## Cu$_{2}$GaZn$_{3}$ (space group P$\bar{4}$m2)
MACE-MPA-0 (machine-learned potential) results
stiffness matrix element C44: 18.76 GPa
isotropic Poisson ratio (VRH): 0.417
longitudinal wave velocity of the polycrystalline aggregate: 3.628 km s⁻¹
isotropic aggregate V$_{S}$: 1.367 km s⁻¹
Debye characteristic temperature from elastic data: 181.8 K

## Li$_{2}$TlNbO$_{4}$ (space group I$\bar{4}$2m)
SevenNet-l3i5 (machine-learned potential) results
stiffness matrix element C44: 9.40 GPa
isotropic Poisson ratio (VRH): 0.357

## Ti$_{3}$Cu$_{5}$Al$_{2}$ (space group P4/mmm)
EAM (force field) results
stiffness matrix element C44: 62.93 GPa
isotropic Poisson ratio (VRH): 0.337

## CoPtGe$_{4}$ (space group R$\bar{3}$m)
PET-OMat-S (machine-learned potential) results
stiffness matrix element C44: 35.63 GPa
isotropic Poisson ratio (VRH): 0.378
longitudinal wave velocity of the polycrystalline aggregate: 4.238 km s⁻¹
isotropic aggregate V$_{S}$: 1.880 km s⁻¹
Debye characteristic temperature from elastic data: 246.6 K

## Y2ScInO (space group P4/mmm)
SevenNet-l3i5 (machine-learned potential) results
stiffness matrix element C44: 45.32 GPa
isotropic Poisson ratio (VRH): 0.340
longitudinal wave velocity of the polycrystalline aggregate: 5.118 km s⁻¹
isotropic aggregate V$_{S}$: 2.522 km s⁻¹
Debye characteristic temperature from elastic data: 306.3 K

## Ga3AlP3N (space group R3m)
GGA-PBEsol results
stiffness matrix element C44: 47.57 GPa
isotropic Poisson ratio (VRH): 0.272
Vickers hardness (empirical model): 7.975 GPa
longitudinal wave velocity of the polycrystalline aggregate: 6.462 km s⁻¹
isotropic aggregate V$_{S}$: 3.615 km s⁻¹
Debye characteristic temperature from elastic data: 460.4 K

## Ca$_{2}$PbBiO$_{6}$ (space group R3)
MACE-MPA-0 (machine-learned potential) results
stiffness matrix element C44: 46.75 GPa
isotropic Poisson ratio (VRH): 0.310
longitudinal wave velocity of the polycrystalline aggregate: 4.985 km s⁻¹
isotropic aggregate V$_{S}$: 2.614 km s⁻¹
Debye characteristic temperature from elastic data: 353.0 K

## In4GeSb2Se (space group I-42m)
GGA-PBEsol results
stiffness matrix element C44: 26.04 GPa
isotropic Poisson ratio (VRH): 0.304
longitudinal wave velocity of the polycrystalline aggregate: 3.563 km s⁻¹
isotropic aggregate V$_{S}$: 1.892 km s⁻¹
Debye characteristic temperature from elastic data: 198.3 K

## V$_{2}$Ir$_{3}$Al (space group P4/mmm)
SevenNet-l3i5 (machine-learned potential) results
stiffness matrix element C44: 79.60 GPa
isotropic Poisson ratio (VRH): 0.361
longitudinal wave velocity of the polycrystalline aggregate: 4.846 km s⁻¹
isotropic aggregate V$_{S}$: 2.257 km s⁻¹
Debye characteristic temperature from elastic data: 314.1 K

## LiHfIrSn (space group F$\bar{4}$3m)
GGA-PBEsol results
stiffness matrix element C44: 110.0 GPa
isotropic Poisson ratio (VRH): 0.279
longitudinal wave velocity of the polycrystalline aggregate: 4.586 km s⁻¹
isotropic aggregate V$_{S}$: 2.540 km s⁻¹
Debye characteristic temperature from elastic data: 331.8 K

## HfFeCoIn (space group F-43m)
GGA-PBEsol results
stiffness matrix element C44: 111.0 GPa
isotropic Poisson ratio (VRH): 0.267
longitudinal wave velocity of the polycrystalline aggregate: 5.228 km s⁻¹
isotropic aggregate V$_{S}$: 2.946 km s⁻¹
Debye characteristic temperature from elastic data: 399.9 K

## Sn6NO (space group R-3), on the lattice of V6NO
PET-OMat-S (machine-learned potential) results
stiffness matrix element C44: 28.72 GPa
isotropic Poisson ratio (VRH): 0.463
longitudinal wave velocity of the polycrystalline aggregate: 6.338 km s⁻¹
isotropic aggregate V$_{S}$: 1.669 km s⁻¹
Debye characteristic temperature from elastic data: 239.0 K

## VHfCN (space group P4/nmm)
MACE-MPA-0 (machine-learned potential) results
stiffness matrix element C44: 85.16 GPa
isotropic Poisson ratio (VRH): 0.288
longitudinal wave velocity of the polycrystalline aggregate: 6.591 km s⁻¹
isotropic aggregate V$_{S}$: 3.594 km s⁻¹
Debye characteristic temperature from elastic data: 541.6 K

## Hf6AlGaP (space group P-6)
MACE-MPA-0 (machine-learned potential) results
stiffness matrix element C44: 81.47 GPa
isotropic Poisson ratio (VRH): 0.306
longitudinal wave velocity of the polycrystalline aggregate: 4.219 km s⁻¹
isotropic aggregate V$_{S}$: 2.231 km s⁻¹
Debye characteristic temperature from elastic data: 276.4 K

## CsCaBi (space group P4/nmm), at a pressure of 3 GPa
SevenNet-l3i5 (machine-learned potential) results
stiffness matrix element C44: 3.84 GPa
isotropic Poisson ratio (VRH): 0.407
longitudinal wave velocity of the polycrystalline aggregate: 2.519 km s⁻¹
isotropic aggregate V$_{S}$: 0.996 km s⁻¹
Debye characteristic temperature from elastic data: 98.55 K

## SrCaAg$_{2}$AsP (space group P$\bar{3}$m1), 2:2 superlattice
PET-OMAD-S (machine-learned potential) results
stiffness matrix element C44: 30.15 GPa
isotropic Poisson ratio (VRH): 0.262
longitudinal wave velocity of the polycrystalline aggregate: 4.306 km s⁻¹
isotropic aggregate V$_{S}$: 2.446 km s⁻¹
Debye characteristic temperature from elastic data: 288.7 K

## Co4Ni3 (space group I4/mmm)
PET-OMat-S (machine-learned potential) results
stiffness matrix element C44: 138.3 GPa
isotropic Poisson ratio (VRH): 0.271
longitudinal wave velocity of the polycrystalline aggregate: 5.826 km s⁻¹
isotropic aggregate V$_{S}$: 3.266 km s⁻¹
Debye characteristic temperature from elastic data: 489.5 K

## TaRh$_{3}$ (space group I4/mmm)
MACE-MPA-0 (machine-learned potential) results
stiffness matrix element C44: 159.5 GPa
isotropic Poisson ratio (VRH): 0.294
longitudinal wave velocity of the polycrystalline aggregate: 5.638 km s⁻¹
isotropic aggregate V$_{S}$: 3.044 km s⁻¹
Debye characteristic temperature from elastic data: 411.3 K

## InB2NSb2 (space group P3m1), on the lattice of GaB2NSb2
PET-MAD-S 1.6 (machine-learned potential) results
stiffness matrix element C44: 17.33 GPa
isotropic Poisson ratio (VRH): 0.357
longitudinal wave velocity of the polycrystalline aggregate: 5.460 km s⁻¹
isotropic aggregate V$_{S}$: 2.574 km s⁻¹
Debye characteristic temperature from elastic data: 340.6 K

## In$_{5}$AsSb$_{4}$ (space group I$\bar{4}$)
GGA-PBEsol results
stiffness matrix element C44: 27.76 GPa
isotropic Poisson ratio (VRH): 0.297
Vickers hardness (empirical model): 3.185 GPa
longitudinal wave velocity of the polycrystalline aggregate: 3.591 km s⁻¹
isotropic aggregate V$_{S}$: 1.929 km s⁻¹
Debye characteristic temperature from elastic data: 199.4 K

## tetragonal rutile SnO$_{2}$
GGA-PBEsol results
stiffness matrix element C44: 89.12 GPa
isotropic Poisson ratio (VRH): 0.300
longitudinal wave velocity of the polycrystalline aggregate: 6.711 km s⁻¹
isotropic aggregate V$_{S}$: 3.585 km s⁻¹
Debye characteristic temperature from elastic data: 517.7 K
experiment: C44 = 103.1 GPa (single crystal, 300 K), Poisson's ratio = 0.291 (polycrystal, 293 K), longitudinal speed of sound = 7.062 km/s (rutile, 298 K, Hill average from single-crystal constants, ultrasonic pulse), transverse speed of sound = 3.818 km/s (rutile, 298 K, Hill average from single-crystal constants, ultrasonic pulse), Debye temperature = 563 K (rutile)

## SrTa2Pt2 (space group I4/mmm)
PET-OMat-S (machine-learned potential) results
stiffness matrix element C44: 42.06 GPa
isotropic Poisson ratio (VRH): 0.319
longitudinal wave velocity of the polycrystalline aggregate: 3.514 km s⁻¹
isotropic aggregate V$_{S}$: 1.813 km s⁻¹
Debye characteristic temperature from elastic data: 214.2 K

## Hf$_{4}$Ni$_{3}$ (space group P6/mmm)
MACE-MPA-0 (machine-learned potential) results
stiffness matrix element C44: 42.64 GPa
isotropic Poisson ratio (VRH): 0.311
longitudinal wave velocity of the polycrystalline aggregate: 4.124 km s⁻¹
isotropic aggregate V$_{S}$: 2.161 km s⁻¹
Debye characteristic temperature from elastic data: 281.3 K

## HgZn$_{3}$Se$_{4}$ (space group P3m1)
Stillinger-Weber (force field) results
stiffness matrix element C44: 20.71 GPa
isotropic Poisson ratio (VRH): 0.320
longitudinal wave velocity of the polycrystalline aggregate: 3.932 km s⁻¹
isotropic aggregate V$_{S}$: 2.023 km s⁻¹
Debye characteristic temperature from elastic data: 233.8 K

## Sc$_{2}$AsSe (space group P4/mmm)
PET-OMAD-S (machine-learned potential) results
stiffness matrix element C44: 35.74 GPa
isotropic Poisson ratio (VRH): 0.262
longitudinal wave velocity of the polycrystalline aggregate: 5.603 km s⁻¹
isotropic aggregate V$_{S}$: 3.184 km s⁻¹
Debye characteristic temperature from elastic data: 390.2 K

## Ge$_{3}$Sn$_{3}$S$_{2}$Se$_{4}$ (space group P$\bar{3}$m1)
GGA-PBEsol results
stiffness matrix element C44: 59.23 GPa
isotropic Poisson ratio (VRH): 0.252
longitudinal wave velocity of the polycrystalline aggregate: 4.353 km s⁻¹
isotropic aggregate V$_{S}$: 2.505 km s⁻¹
Debye characteristic temperature from elastic data: 291.6 K

## ScPdAuZn (space group F$\bar{4}$3m)
GGA-PBEsol results
stiffness matrix element C44: 50.85 GPa
isotropic Poisson ratio (VRH): 0.406

## TaPt$_{8}$ (space group I4/mmm)
PET-OMAD-S (machine-learned potential) results
stiffness matrix element C44: 115.3 GPa
isotropic Poisson ratio (VRH): 0.347
longitudinal wave velocity of the polycrystalline aggregate: 4.248 km s⁻¹
isotropic aggregate V$_{S}$: 2.054 km s⁻¹
Debye characteristic temperature from elastic data: 277.8 K

## HgCd4Se5 (space group I-4)
PET-OMAD-S (machine-learned potential) results
stiffness matrix element C44: 21.70 GPa
isotropic Poisson ratio (VRH): 0.369
longitudinal wave velocity of the polycrystalline aggregate: 3.395 km s⁻¹
isotropic aggregate V$_{S}$: 1.548 km s⁻¹
Debye characteristic temperature from elastic data: 170.5 K

## Ag$_{3}$CuAl$_{2}$ (space group P3m1)
PET-OMAD-S (machine-learned potential) results
stiffness matrix element C44: 9.18 GPa
isotropic Poisson ratio (VRH): 0.405
longitudinal wave velocity of the polycrystalline aggregate: 4.188 km s⁻¹
isotropic aggregate V$_{S}$: 1.673 km s⁻¹
Debye characteristic temperature from elastic data: 225.7 K